First-principles data

Task: estimate the r2SCAN meta-GGA result for Li₃S₂ in P2₁/c.
Answer: V/N 17 A^3/atom

Q: What does r2SCAN+rVV10 give for KVO₃ in Pbcm?
A: The V/N is 15 A^3/atom.
Experiment gives it a volume of 15.87 Å³/atom (diffraction).

Q: What does r2SCAN meta-GGA give for Mn2O(PO4) in C2/c?
A: The calculated Eg is 0.6 eV.

Task: estimate the r2SCAN meta-GGA result for AcMnGe in P4/nmm.
Answer: V/N 25 A^3/atom

Task: estimate the r2SCAN meta-GGA result for Sc3NiAlSi4 in Cmmm.
Answer: V/N 17 A^3/atom

Task: estimate the PET-OMAD-S (machine-learned potential) result for B4 MgO.
Answer: V/N 12 A^3/atom
In experiments on MgO (Fm-3m), the volume is 9.34 Å³/atom (diffraction).

Q: What does r2SCAN meta-GGA give for Th₃Al₂C₄ in P2/m?
A: The formation energy is -0.4 eV per atom.

Task: estimate the DFT (PBE) result for OsBe₂ in P6̄2m.
Answer: formation energy 0.1 eV per atom

Task: estimate the r2SCAN+rVV10 result for Tl₂CuScBr₆ in Fm3̄m.
Answer: energy above the convex hull of competing phases 56 meV/atom

Task: estimate the r2SCAN meta-GGA result for BaRh₂Be₂ in I4/mmm.
Answer: calculated Eg 0.0 eV

Q: What does optB88-vdW give for rock-salt ScS?
A: The near-Fermi-level density of states (DOS, window half-width ≈ 0.4 eV) is 0.498 states/eV per atom.

Task: estimate the HSE06 hybrid DFT result for KAsF6 in R-3.
Answer: calculated lowest direct bandgap 8.24 eV

Q: What does r2SCAN+U give for Na₂CoSiO₄ in Pc?
A: The calculated density is 3.25 g/cc and the energy above the convex hull of competing phases is -12 meV/atom.

Task: estimate the DD-r2SCANH with spin-orbit coupling result for hexagonal Y₂O₂S.
Answer: calculated Eg 4.8 eV
In the lab, it shows a band gap of 4.6 eV.

Q: What does DFT (PBE) give for KLaC2O6 in Cm (+1.5% biaxial strain in the (001) plane)?
A: The calculated Eg is 4.1 eV.

Q: What does r2SCAN+rVV10 give for NaPt₂InO₆ in R3?
A: The net magnetization is 0.0 μB/atom.

Q: What does r2SCAN meta-GGA give for HfGeS in P4/nmm?
A: The electrical resistivity at 300 K is 21 μΩ cm.

Q: What does PBE+U give for SrCoF₆ in R3̄m?
A: The maximum local magnetic moment is 0.88 μ_B, the saturation magnetic polarisation Js is 0.00 T and the E(lowest non-FM order) − E(FM) is -2 meV per magnetic atom.

Task: estimate the DFT (PBEsol) result for Li₂CN₂ in I4/mmm.
Answer: cell length a 3.658 Å, c lattice constant 8.694 Å, calculated density 1.539 g/cc, avg. NN distance rNN 1.563 Å, min. Li–1NN distance 2.056 Å and maximum first-shell Li–neighbour separation r_max 2.056 Å
As measured, Li2CN2 (I4/mmm) has a = 3.69, c = 8.67 Å (tetragonal) and a density of 1.51 g/cm³ (tetragonal).

Task: estimate the r2SCAN meta-GGA result for Cs₃AgFeO₄ in C2/c.
Answer: calculated density 5.29 g/cc and E_coh per atom 3.63 eV per atom

Task: estimate the r2SCAN+D4 result for AgSb₂Te₄ in R3m.
Answer: net magnetization 0.0 μB/atom

Task: estimate the r2SCAN meta-GGA result for V5Co4Ge4 in P-43m.
Answer: calculated Eg 0.0 eV

Task: estimate the r2SCAN meta-GGA result for LiPmF₄ in I4₁/a.
Answer: degree of elongation of the equilibrium particle shape 1.27, equilibrium morphology flatness 1, mean specific surface energy of the Wulff polyhedron 0.65 J m⁻² and ΔEf (5 nm particle) -3.971 eV per atom

Task: estimate the DFT (PBEsol) result for AlB2-type HfB2 in P6/mmm (remark: without LO-TO splitting).
Answer: maximum zone-center phonon frequency (no LO-TO splitting) 823 cm⁻¹

Task: estimate the PBE0 result for HfB2O5 in P21/c.
Answer: calculated lowest direct bandgap 7.20 eV, calculated density 6.87 g/cc and energy above the convex hull of competing phases -27 meV/atom

Task: estimate the DFT (PBEsol) result for SrRu₂As₂ in I4/mmm.
Answer: formation energy -0.7 eV per atom

Task: estimate the r2SCAN meta-GGA result for RbNbB₂O₆ in Pmn2₁.
Answer: average electron effective mass 1.23 m0

Task: estimate the PBE0 result for RbSiF₅ in Pna2₁.
Answer: calculated Eg 10.2 eV

Task: estimate the Stillinger-Weber (force field) result for ordered CdTe₀.₇₅Se₀.₂₅ in P4̄3m (remark: without LO-TO splitting).
Answer: maximum zone-center phonon frequency (no LO-TO splitting) 228 cm⁻¹

Q: What does r2SCAN meta-GGA give for RbKH2 in R-3m?
A: The calculated lowest direct bandgap is 3.54 eV.

Q: What does r2SCAN+rVV10 give for KNaGa₂Se₄ in I422?
A: The formation energy is -1.0 eV per atom.

Task: estimate the r2SCAN meta-GGA result for LiMnPd₂ in Fm3̄m.
Answer: calculated density 8.08 g/cc, energy above the convex hull of competing phases 6 meV/atom, E_coh per atom 3.73 eV per atom and electronic density of states at the Fermi level N(EF) 0.22 per eV per atom